Values from experiment

Researchers measured RbSb (P21/c, 16 atoms per cell, 293 K, diffraction) and found that its volume of the conventional unit cell is 660 Å³.
Researchers measured VB (Cmcm, 8 atoms per cell, diffraction) and found that its volume of the conventional unit cell is 75 Å³.
Researchers measured Rb2AsH5O6 (P21/c, 56 atoms per cell, 100 K, diffraction) and found that its volume of the conventional unit cell is 726 Å³.
When BaWO4 (I41/a, Z = 4, polycrystal, 97% dense, X-ray diffraction at room temperature) is measured, the volume of the conventional unit cell is 403 Å³.
Researchers measured Ho2Al3Si2 (C2/m, 14 atoms per cell, diffraction) and found that its volume of the conventional unit cell is 261 Å³.
Researchers measured Rb3CrF7 (K3SiF7 type, P4/mbm, 22 atoms per cell) and found that its volume of the conventional unit cell is 386 Å³.
Researchers measured Rb2LuSi4O10F (P21/m, 72 atoms per cell, 298 K, diffraction) and found that its volume of the conventional unit cell is 1090 Å³.
When Rb2NaVF6 (Fm-3m, Z = 4) is measured, the volume of the conventional unit cell is 607 Å³.